Computed values

Crystal & Space group & System & lab value & Functional & Result \\
\hline
La$_2$CrVS$_6$ & P2$_1$/c, no. 14 & - & - & DFT (r2SCAN) & heat of formation -1.82 eV/atom \\
rock-salt PbTe & Fm-3m & electrons & - & HSE06 with spin–orbit coupling & max. power factor/τ (T = 300 K) 5.0 ×10¹⁰ W/(m K² s); max. power factor/τ (T = 600 K) 21 ×10¹⁰ W/(m K² s); max. power factor/τ (T = 900 K) 50 ×10¹⁰ W/(m K² s) \\
KPrP4O12 & C2/c & - & - & DFT (r2SCAN) & hole effective mass along [001] 2.3 m₀ \\
YbMg$_2$Bi$_2$ & P$\bar{3}$m1, no. 164 & - & band gap = 0.2 eV (powder, thermal gap from Arrhenius fit of intrinsic resistivity) & hybrid DFT (HSE06) & calculated minimum direct band gap 0.83 eV \\